DFT results

formula & space group & system & method & remark & result & measured \\
\hline
zavaritskite (BiOF) & P4/nmm & - & r²SCAN+rVV10, harmonic & - & r2SCAN-calculated lowest optical vibrational frequency at Γ (minus sign for imaginary modes) 45 cm-1; r2SCAN wavenumber of the highest optical mode at Γ excluding the non-analytical term 541 cm-1; ω$_{min}$ at cell-doubling q-points (r2SCAN, negative if imaginary) -34 cm-1; max. imag. phonon freq. (r2SCAN, listed as negative, 0 if none) -34 cm-1; highest phonon frequency calculated with r2SCAN 591 cm-1 & - \\
aluminum-doped 4H-SiC with a doping concentration of 10^18.95 cm⁻³, grown at 1900 °C and anion share 1 & - & - & r²SCAN & in holes, at the solubility limit & log10 doping limit (cm⁻³) 20.37 & - \\
TiSiC2 & R3m & - & GGA-PBE & - & K$_{0}$ 180 GPa & - \\
monoclinic LiCaCl$_{3}$ & C2/c & temperature: 300 & r²SCAN & - & largest principal value of the r2SCAN BTE lattice thermal conductivity tensor at room temperature 1.80 W/(m K); lowest principal lattice thermal conductivity at room temperature from the phonon Boltzmann equation with r2SCAN force constants 0.96 W/(m K); max-to-min anisotropy ratio of the phonon thermal conductivity at room temperature from r²SCAN BTE calculations 1.88; r2SCAN-BTE orientationally averaged lattice thermal conductivity at room temperature in the isotopically pure limit 1.36 W/(m K); average phonon linewidth-to-frequency ratio at room temperature from the Boltzmann transport equation with r2SCAN 3.8 %; fraction of the phonon thermal conductivity carried by interband tunneling at room temperature (r2SCAN BTE) 21 % & - \\
TlAlO2 & P213 & - & HSE & - & calculated lowest direct bandgap 3.85 eV; calculated E$_{g}$^SOC 3.56 eV; density ρ 6.94 g/cm3; energy relative to competing phases 7 meV atom⁻¹ & - \\
rhombohedral Ba$_{3}$La$_{4}$O$_{9}$ & R3 & - & r²SCAN & - & atomic volume 19.8 Å^3/atom & - \\
cubic TiRu$_{2}$Al & Fm-3m & lattice fixed to that of TiNi$_{2}$Al & optB88-vdW & - & calculated bandgap 0.00 eV & - \\
ThNCl & P4/nmm & - & r²SCAN+rVV10 & - & density ρ 8.10 g/cm3; energy relative to competing phases -327 meV atom⁻¹; cohesion energy 6.67 eV atom⁻¹ & - \\
tetragonal NbCrN$_{2}$ & P4/mmm & - & GGA-PBEsol & - & lattice parameter along the a axis 3.024 angstrom; unit cell dimension c 4.225 angstrom; density ρ 7.432 g/cm3; average distance from each atom to its closest neighbor 2.113 angstrom; shortest center-to-vertex distance in the Nb coordination polyhedron 2.113 angstrom; distance from niobium to the furthest atom in its first coordination sphere 2.138 angstrom & - \\
cubic LaAl$_{6}$ & Pm-3m & - & MS2 & - & lowest ω$_{opt}$(Γ) (< 0 if imaginary) -74.51 cm-1 & - \\
Ti4Rh & I4/mmm & - & GGA-PBE & - & atomic volume 16.3 Å^3/atom & - \\
monoclinic ordered Ta$_{0.5}$Nb$_{0.5}$I$_{4}$ & Cc & - & r²SCAN+D4 & - & density ρ 5.75 g/cm3; energy relative to competing phases 19 meV atom⁻¹ & - \\
C15 CaAl$_{2}$ & Fd-3m & - & DFT-LDA & - & DOS near E$_{F}$ (about ±0.2 eV) 0.475 states/eV per atom & - \\
cubic YPt$_{2}$ & Fd-3m & - & WC & - & DOS near E$_{F}$ (about ±0.2 eV) 0.566 states/eV per atom & - \\
CaC2-type barium peroxide & - & +4.5% shear, axes [110] and [001] & GGA-PBEsol & without LO-TO splitting & highest optical phonon frequency at Γ 915 cm-1 & unstrained BaO2 (I4/mmm): highest zone-centre phonon 843 cm⁻¹ (powder, Raman) \\
cubic ZrRh$_{2}$Be & Fm-3m & - & r²SCAN & - & atomic volume 14.4 Å^3/atom & - \\
monoclinic SrCa$_{3}$MnO$_{5}$ & Cm & - & r²SCAN+U & - & density ρ 4.10 g/cm3; energy relative to competing phases 46 meV atom⁻¹ & - \\
monoclinic Cu$_{3}$Al$_{2}$RhO$_{6}$ & C2/m & - & GGA-PBEsol & doubtful & conduction-band effective mass 1.51 m_e & - \\
rock-salt gallium arsenide & Fm-3m & lattice fixed to that of AlAs & GFN1-xTB (tight binding) & - & isotropic shear modulus μ (Hill approximation) 36.67 GPa; isotropic Young's modulus in the Voigt–Reuss–Hill (VRH) scheme 101.3 GPa; C$_{11}$ 269.4 GPa; C$_{12}$ 79.24 GPa; C$_{44}$ 16.88 GPa; Hill-averaged Poisson ratio 0.382 & unstrained GaAs (F-43m): shear modulus 46.6 GPa, Young's modulus 117 GPa, Poisson's ratio 0.25 \\
hexagonal NaCdSb & P6$_{3}$mc & temperature: 300 & PET-OMAD, anharmonic (SCPH) (on a structure that the potential relaxed and DFT didn't) & - & lowest static mode wavenumber in the superlattice at room temperature from SCPH using a machine-learned force field 21 cm-1; static frequency of the softest cell-doubling mode at room temperature (SCPH, machine-learned potential) 31 cm-1; σ^A(300 K) from SCPH using an ML potential 0.28; vibrational free energy at room temperature from SCPH with a machine-learned potential -54.6 meV atom⁻¹; temperature above which the structure is dynamically stable by SCPH with a machine-learning interatomic potential 0.0 K & - \\
cubic calcium fluoride & - & pressure: 10 GPa & GGA-PBEsol & without LO-TO splitting & highest optical phonon frequency at Γ 372 cm-1 & CaF2 (fluorite, Fm-3m) at ambient pressure: highest zone-centre phonon 323 cm⁻¹ (single crystal, 300 K, Raman spectroscopy) \\
LaNiBC & P4/nmm & - & r²SCAN & - & density ρ 6.60 g/cm3; energy relative to competing phases 61 meV atom⁻¹; cohesion energy 5.99 eV atom⁻¹; N(E$_{F}$) 0.24 per eV per atom & - \\
chalcopyrite copper gallium telluride & - & - & GGA-PBEsol & - & density ρ 6.017 g/cm3; average distance from each atom to its closest neighbor 2.568 angstrom; lattice parameter along the a axis 5.988 angstrom; unit cell dimension c 11.96 angstrom; mean bond length at the Ga site for 4-fold coordination 2.642 angstrom & density 5.99 g/cm³ (chalcopyrite), a = 6.013, c = 11.93 Å (chalcopyrite, 298 K) \\
cubic VCoSi & F-43m & - & GGA-PBE & - & hole effective mass (harmonic mean over directions) 0.658 m_e & - \\